Computed values

compound & space group & system & experimental value & functional & remark & static dielectric constant \\
\hline
Li2YScCO2 & R3m, rhombohedral & - & - & r2SCAN & - & 47.2 \\
Sr3SnSe4 & Pmm2, orthorhombic & - & - & r²SCAN and r²SCAN+rVV10 & - & 26.4 \\
Mg2CdZnO4 & P3m1, trigonal & (0001) biaxial strain, ε∥ = +2.4%, ε⊥ = 0 & - & r2SCAN & doubtful & 8.4 \\
tin thiohypodiphosphate & R-3, rhombohedral & - & Sn2P2S6 (ferroelectric, Pc): static permittivity 300 (single crystal, along x-axis, 298 K, eps11, at 1 kHz, brown crystal) & r²SCAN and r²SCAN+rVV10 & - & 32.8 \\
La2InRhO6 & P2_1/c, monoclinic & - & - & r2SCAN & - & 19.8 \\
boron sulfide & Cmc2_1, orthorhombic & - & - & r²SCAN+D3(BJ) & - & 8.0 \\
Y2Ti4O11 & C2/c, monoclinic & - & - & r2SCAN & - & 26.2 \\
inverse trirutile V2WO6 & - & - & - & PBEsol+U & - & 50.6 \\
Ba2RuF8 & C2/m & - & - & r²SCAN and HSE06 & - & 6.3 \\
K6Au2Se3S & R3, rhombohedral & - & - & r2SCAN & - & 6.4 \\
ScGaO3 & C2/c & - & - & r2SCAN & - & 12.6 \\
YScGe2O7 & C2, monoclinic & - & - & r2SCAN & - & 11.1 \\
SrIn2I4 & C2/m & - & - & PBEsol & - & 13.8 \\
potassium hexafluoropalladate(IV) & P-3m1, trigonal & - & - & r2SCAN & - & 6.1 \\
Li2RaSiSe4 & I-42m & - & - & r2SCAN & - & 8.9 \\
B6O & R-3m & - & - & r2SCAN & - & 6.3 \\
K2Li2SeTe & P4mm & -2.4% uniaxial strain along [110] & - & r2SCAN & - & 8.0 \\
K2RbBiF6 & R3, rhombohedral & under biaxial strain of +2% in the (11-20) plane & - & r2SCAN & - & 6.0 \\
Al2SSe2 & Cc, monoclinic & - & - & r2SCAN & - & 8.1 \\
AgMgScF6 & P-31c & - & - & r2SCAN & - & 6.4 \\
NiGaCrO4 & Imma, orthorhombic & - & - & r²SCAN+U and HSE06 & - & 9.1 \\
sodium azide & R-3m, rhombohedral & - & static permittivity 6.4 & r²SCANh & - & 4.6 \\
Hf3SnO8 & I-42m, tetragonal & under biaxial strain of +2.4% in the (001) plane & unstrained Hf3SnO8 (alloy, Pbcn): static permittivity 13 (dielectric measurement) & PBEsol & - & 163.0 \\
wurtzite-derived Mg2PN3 & - & under biaxial strain of -1% in the (100) plane & - & PBEsol & - & 9.6 \\
Ag2CdSiS4 & Pmn2_1, orthorhombic & - & - & PBEsol & doubtful & 9.6 \\
Na2S3 & Fdd2 & - & - & PBEsol & - & 7.4 \\
MgTi2O5 & P21 & - & MgTi2O5 (pseudobrookite type, Cmcm): static permittivity 16 (ceramic, 293 K, at 1 MHz) & r2SCAN & - & 22.8 \\
CaSiTeO6 & P-6c2, hexagonal & +4.5% uniaxial deformation along [0001], cell otherwise fixed & - & PBEsol & - & 10.5 \\
ordered SrS0.5Se0.5 & P4/mmm, tetragonal & - & - & r2SCAN & - & 10.9 \\
Ba4Sb2O & I4mm, tetragonal & - & - & r²SCAN and r²SCAN+rVV10 & - & 22.0 \\
CaFe2Ti2(PO4)6 & R3, rhombohedral & - & - & r²SCAN+U and HSE06 & - & 20.9 \\
ZnHfO3 & R-3, rhombohedral & - & - & PBEsol & - & 20.9 \\